Calculated properties

the calcium ruthenium arsenide CaRu2As2 (I4/mmm, No. 139) was studied in DFT (r2SCAN), where its isochoric heat capacity (50 K) equals 29.0 J/(mol K), its isochoric heat capacity (100 K) equals 73.0 J/(mol K), its isochoric heat capacity (200 K) equals 107.0 J/(mol K), its isochoric heat capacity (298 K) equals 116.0 J/(mol K), its isochoric heat capacity (600 K) equals 122.5 J/(mol K) and its isochoric heat capacity (1000 K) equals 124.0 J/(mol K).

Within DFT (r2SCAN), Ti11Ir4Ga9 intermetallic (Cmmm, No. 65) is found to have an energy above hull of 40 meV/atom, a cohesive energy of 5.05 eV/atom, a states at Fermi level of 0.37 per eV per atom, an unenhanced Sommerfeld coefficient of 21.1 mJ/(mol K²), a density of 8.42 g/cm³ and a formation energy with spin-orbit coupling of -0.647 eV/atom.

Within DFT (r2SCAN), Cu2TeSe (R3m, No. 160) is found to have an energy above hull of 30 meV/atom, a cohesive energy of 3.26 eV/atom, a states at Fermi level of 0.80 per eV per atom, an unenhanced Sommerfeld coefficient of 7.48 mJ/(mol K²), a density of 6.19 g/cm³ and a formation energy with spin-orbit coupling of -0.117 eV/atom.

FeN4 (P-1) was studied in PBEsol+DMFT, where its electronic heat capacity coefficient γ equals 5.530 mJ/(mol K²).

Within r²SCAN+rVV10, harmonic, at constant volume, Cs7Ag4 intermetallic (C2/m, No. 12) is found to have a harmonic heat capacity at 298 K by r2SCAN of 272 J/(mol K).

SrCa3Rh4Sn4 intermetallic (I4mm, No. 107) was studied in PBEsol+DMFT, where its electronic heat capacity coefficient γ equals 19.36 mJ/(mol K²).

Within DFT (r2SCAN), Ca3Ni2Pd6Pt intermetallic (R-3m, No. 166) is found to have an energy above hull of 68 meV/atom, a cohesive energy of 4.34 eV/atom, a states at Fermi level of 0.52 per eV per atom, an unenhanced Sommerfeld coefficient of 14.6 mJ/(mol K²), a density of 8.44 g/cm³ and a formation energy with spin-orbit coupling of -0.515 eV/atom.

the gadolinium titanium oxide GdTiO3 (Pnma, No. 62) was studied in r²SCAN+U, where its volume at 300 K equals 12.00 Å³/atom, its density at 300 K equals 7.01 g/cm³, its static bulk modulus equals 187 GPa, its bulk modulus at 0 K equals 182 GPa, its bulk modulus at 300 K equals 179 GPa and its heat capacity at constant pressure at 300 K equals 101.5 J/(mol K).

the cobalt indium germanide Co4InGe6 (I-42m, No. 121) was studied in DFT (r2SCAN), where its energy above hull equals 56 meV/atom, its cohesive energy equals 4.07 eV/atom, its states at Fermi level equals 0.46 per eV per atom, its unenhanced Sommerfeld coefficient equals 11.9 mJ/(mol K²) and its density equals 7.97 g/cm³.

LuGa3 intermetallic (Pm-3m, No. 221) was studied in DFT (r2SCAN), where its superconducting gap equals 0.39 meV, its gap spread equals 27 %, its London penetration depth equals 33 nm, its coherence length equals 320 nm, its Sommerfeld coefficient with phonon enhancement equals 6.6 mJ/(K² mol of formula units) and its states of both spins at Fermi level equals 0.43 per eV per atom. As measured, LuGa3 (Pm-3m) has a Sommerfeld coefficient of 8.52 mJ/(mol K²) (below 8 K, from the heat capacity, on a single crystal).

SmPS (Pnma, No. 62) was studied in DFT (r2SCAN), where its isochoric heat capacity (50 K) equals 15.9 J/(mol K), its isochoric heat capacity (100 K) equals 39.0 J/(mol K), its isochoric heat capacity (200 K) equals 60.9 J/(mol K), its isochoric heat capacity (298 K) equals 67.8 J/(mol K), its isochoric heat capacity (600 K) equals 72.9 J/(mol K) and its isochoric heat capacity (1000 K) equals 74.1 J/(mol K).

InSbO3 (P4_1, No. 76) was studied in PET-OMat, harmonic, at constant volume, on a structure that the potential relaxed and DFT didn't, where its harmonic heat capacity at 298 K by a learned potential equals 103.0 J/(mol K).

the molybdenum aluminum carbide MoAlC (P4/nmm, No. 129) (lattice parameters set to NbAlC values) was studied in PBEsol+DMFT, where its electronic heat capacity coefficient γ equals 3.621 mJ/(mol K²).

Within PBEsol+DMFT, ScHfMo4 (F-43m) is found to have an electronic heat capacity coefficient γ of 11.922 mJ/(mol K²).

Within DFT (r2SCAN), La2V2N3 (C2/m) is found to have an energy above hull of 75 meV/atom, a cohesive energy of 5.78 eV/atom, a states at Fermi level of 0.49 per eV per atom, an unenhanced Sommerfeld coefficient of 8.05 mJ/(mol K²) and a density of 6.81 g/cm³.

Within DFT (r2SCAN), Hf2TiNi2Rh2As4 (Pm) is found to have a vibrational entropy (50 K) of 32 J/(mol K), a vibrational entropy (100 K) of 118 J/(mol K), a vibrational entropy (200 K) of 264 J/(mol K), a vibrational entropy (298 K) of 363 J/(mol K), a vibrational entropy (600 K) of 549 J/(mol K) and a vibrational entropy (1000 K) of 688 J/(mol K).

Within r²SCAN+rVV10, KAs4O6I (P6/mmm, No. 191) is found to have an isochoric heat capacity (50 K) of 76 J/(mol K), an isochoric heat capacity (100 K) of 137 J/(mol K), an isochoric heat capacity (200 K) of 202 J/(mol K), an isochoric heat capacity (298 K) of 239 J/(mol K), an isochoric heat capacity (600 K) of 280 J/(mol K) and an isochoric heat capacity (1000 K) of 292 J/(mol K).

Within DFT (r2SCAN), the yttrium scandium aluminum carbide YSc2AlC (P4/mmm, No. 123) is found to have an energy above hull of 25 meV/atom, a cohesive energy of 5.29 eV/atom, a states at Fermi level of 0.13 per eV per atom, an unenhanced Sommerfeld coefficient of 1.55 mJ/(mol K²) and a density of 3.62 g/cm³.

Within PBEsol+DMFT, TiTaCd2 intermetallic (P4/mmm, No. 123) is found to have an electronic heat capacity coefficient γ of 14.108 mJ/(mol K²).

Within PBEsol+DMFT, Y2FeAu intermetallic (P4/mmm, No. 123) is found to have an electronic heat capacity coefficient γ of 13.436 mJ/(mol K²).

Within PBEsol+DMFT, MgTi3Pt4 intermetallic (R-3m, No. 166) (lattice parameters set to MgTi3Co4 values) is found to have an electronic heat capacity coefficient γ of 15.976 mJ/(mol K²).

Au5Sn intermetallic (Cmmm, No. 65) was studied in DFT (r2SCAN), where its energy above hull equals 60 meV/atom, its cohesive energy equals 3.38 eV/atom, its states at Fermi level equals 0.29 per eV per atom, its unenhanced Sommerfeld coefficient equals 4.08 mJ/(mol K²), its density equals 16.55 g/cm³ and its formation energy with spin-orbit coupling equals 0.024 eV/atom. Measurements on Au5Sn (ζ', R32) find a density of 16300 kg/m³. Measurements on Au5Sn (ζ′, hcp, R32) find a formation enthalpy of -34.8 kJ/mol.

rocksalt TiC (Fm-3m, No. 225) (uniaxially strained by +1.5% along [001]) was studied in PBEsol+DMFT, where its electronic heat capacity coefficient γ equals 0.678 mJ/(mol K²). As measured, unstrained TiC (B1 (NaCl type), Fm-3m) has a Sommerfeld coefficient of 0.51 mJ/(mol K²).

Within PBEsol+DMFT, CaRhSn2 intermetallic (P2_1/m, No. 11) is found to have an electronic heat capacity coefficient γ of 3.796 mJ/(mol K²).

Ag2PdSn intermetallic (P4/mmm, No. 123) was studied in DFT (PBEsol), where its mean linear thermal expansion coefficient at 300 K equals 18.36 10⁻⁶/K, its mean Grüneisen parameter at 300 K equals 2.887, its heat capacity at constant pressure at 300 K equals 103.16 J/(mol K) and its entropy at 298.15 K equals 175.68 J/(mol K).

the copper nickel tin antimonide Cu4Ni2Sn3Sb3 (R32, No. 155) (+1% (11-20) biaxial strain) was studied in PBEsol+DMFT, where its electronic heat capacity coefficient γ equals 13.06 mJ/(mol K²).

the vanadium iron aluminum silicide VFe4AlSi2 (R-3m, No. 166) was studied in DFT (r2SCAN), where its isochoric heat capacity (50 K) equals 7.2 J/(mol K), its isochoric heat capacity (100 K) equals 54.4 J/(mol K), its isochoric heat capacity (200 K) equals 133.6 J/(mol K), its isochoric heat capacity (298 K) equals 164.8 J/(mol K), its isochoric heat capacity (600 K) equals 190.4 J/(mol K) and its isochoric heat capacity (1000 K) equals 196.0 J/(mol K).

Within DFT (r2SCAN), the scandium zirconium titanium antimonide ScZrTi2Sb2 (I4mm, No. 107) is found to have an energy above hull of 0.0 meV/atom, a cohesive energy of 4.80 eV/atom, a states at Fermi level of 0.45 per eV per atom, an unenhanced Sommerfeld coefficient of 6.42 mJ/(mol K²), a density of 6.31 g/cm³ and a formation energy with spin-orbit coupling of -0.771 eV/atom.

Pt2Ni2CuRu3 intermetallic (Fmmm, No. 69) (-2% (001) biaxial strain) was studied in PBEsol+DMFT, where its electronic heat capacity coefficient γ equals 39.744 mJ/(mol K²).

Within DFT (r2SCAN), Ni3Ga7 in which Co and Sn respectively replace 1 of 6 Ni and 7 of 14 Ga atoms (remark: it fails the test of stability) is found to have a volume change on forming from the elements of -12.11 %, a heat of formation of -0.1459 eV/atom and an energy above competing phases of 0.1147 eV/atom.

Within PBEsol+DMFT, W2Cr (I4/mmm) is found to have an electronic heat capacity coefficient γ of 4.275 mJ/(mol K²).

the europium scandium telluride EuSc2Te4 (P2/m, No. 10) was studied in r²SCAN+rVV10, where its energy above hull equals 29 meV/atom, its cohesive energy equals 4.55 eV/atom, its states at Fermi level equals 0.17 per eV per atom, its unenhanced Sommerfeld coefficient equals 2.80 mJ/(mol K²), its density equals 5.55 g/cm³ and its formation energy with spin-orbit coupling equals -1.567 eV/atom.